- hcp Re (P63/mmc), +2.4% biaxial strain in the (0001) plane, other dimensions held: DFT-r2SCAN lowest optical phonon at the zone centre (negative if imaginary) -60.56 cm⁻¹
- triclinic Na5LiB2P4 (P-1): r²SCAN+rVV10 formation energy -0.48 eV/atom
- hexagonal niobium diboride: PET-MAD-S 1.6 (machine-learned potential) volume 9.3 Å³/atom
- rhombohedral KSr3NbO6 (R-3c): DFT-r2SCAN density 4.84 g/cm³, energy above competing phases 28 meV/atom, cohesive energy 5.60 eV/atom
- Sm5CuBi3 (P63/mcm): DFT-r2SCAN (remark: 4f moments left out; the magnetic order is undecided) largest atomic moment 0.04 μB, magnetisation 0.02 T, size of the spin polarisation at Fermi level 8 %, lead of parallel spins over the best other order 0.0 meV per magnetic atom
- NaVO3 (R3c): DFT-HSE06 calculated band gap 3.44 eV [experiment: NaVO3 (C2/c): band gap 3.1 eV (powder, 295 K, diffuse reflectance)]
- tetragonal SrPd2As2 (I4/mmm): DFT-PBE formation energy -0.77 eV/atom
- tetragonal TiCrN2 (P4/mmm), (110) surface plane, t_film = 6.3 Å: DFT-PBE work function 3.43 eV
- NaLi4AuO4 (C2/m): DFT-r2SCAN formation energy -1.57 eV/atom
- hexagonal K2SiH6 (potassium hexahydridosilicate) (P6_3mc): DFT-r2SCAN largest coupling of a longitudinal thickness vibration 2.5 %, largest longitudinal piezoelectric strain coefficient 7.1 pC/N, largest longitudinal piezoelectric stress coefficient 0.22 C/m², largest transverse coefficient e31,f of a clamped film 0.05 C/m², largest longitudinal piezoelectric voltage coefficient 124.0 mV m/N, largest harvesting figure e31,f²/ε 0.0 GPa
- scheelite-type NaO4Re: DFT-PBE formation energy -1.79 eV/atom [experiment: formation enthalpy -1042 kJ/mol (298.15 K)]
- monoclinic KSiHS (P2_1/m), (001) surface plane: r²SCAN+rVV10 surface energy 0.21 J/m2
- tetragonal TlNbO3 (thallium metaniobate) (P4mm): vdW-DF-cx density 8.34 g/cm³
- tetragonal InSnSeCl (P4/nmm): vdW-DF3-opt2 magnetic moment 0.00 μB/atom
- orthorhombic Mn2O3 (manganic oxide) (Iba2): r²SCAN+U volume 10.6 Å³/atom [experiment: Mn2O3 (Ia-3): volume 10.45 Å³/atom (diffraction)]
- tetragonal MgNiRh2B (P4/mbm): DFT-r2SCAN largest atomic moment 1.00 μB, magnetisation 0.16 T, size of the spin polarisation at Fermi level 1 %, lead of parallel spins over the best other order 25 meV per magnetic atom